Calculated properties

| Crystal | Symmetry | Case | Functional | Remark | Result | experimental value |
|---|---|---|---|---|---|---|
| orthorhombic CCr2P4Ti2Zr | Imm2 | - | PBEsol+DMFT | - | largest lasting moment of a d shell in the paramagnet 2.780 μB; largest instantaneous moment of a d shell 3.176 μB | - |
| rhombohedral I6KNaSn2 | R3 | - | r2SCAN+rVV10 | - | quadrupole coupling size (Na) 0.206 MHz; highest NQR line (Na) 0.103 MHz | - |
| triclinic Ag2Br8TcTl | P-1 | - | r2SCAN+rVV10 | - | states at the Fermi level 0.10 per eV per atom | - |
| hexagonal C2GeNb4Si | P-6m2 | - | r2SCAN | - | calculated band gap 0.00 eV | - |
| tetragonal HgMg2Se4Zn | I-42m | hole transport | r2SCAN+SOC | - | Seebeck coefficient at 600 K (doping 1e+18 per cm³) 652 μV/K; Seebeck coefficient at 600 K (doping 1e+19 per cm³) 455 μV/K; Seebeck coefficient at 600 K (doping 1e+20 per cm³) 264 μV/K; Seebeck coefficient at 600 K (doping 1e+21 per cm³) 115 μV/K | - |
| amorphous Ta50Al50 | - | - | r2SCAN | a learned potential made the glass; some cells are partly ordered; this method failed its lab check | total thermal conductivity (600 K) 7.69 W/(m K) | - |
| (110)-oriented orthorhombic CoGe2Tm surface | Cmcm | no spin | r2SCAN | - | surface energy 1.25 J/m2 | - |
| Sc4Te5S | C2/m | - | r2SCAN+rVV10 | metallic, and in good metals electrons carry most of the heat | bulk over shear modulus 1.64; longitudinal sound speed 3.89 km/s; transverse sound speed 2.26 km/s; mean sound speed 2.51 km/s; Debye temperature 247 K; minimum lattice thermal conductivity 0.51 W/(m K) | - |
| monoclinic C12H9NOS2 | P21/c | - | SCAN+rVV10 | doubtful | electron effective mass 3.91 m_e | - |
| monoclinic NaNd2O6Ru | P21/c | - | r2SCAN | - | bulk modulus 126 GPa | - |
| kotulskite (PdTe) | P63/mmc | - | LDA | - | volume 20.4 Å³/atom | volume 21.17 Å³/atom (diffraction) |
| ScI3 | R-3 | - | r2SCAN+rVV10 | - | electrons per atom (filled shells, Sc 3d) 1.6; electrons per atom (filled shells, I 5p) 5.3; band centre from the valence band top (filled shells, I 5p) -1.67 eV | - |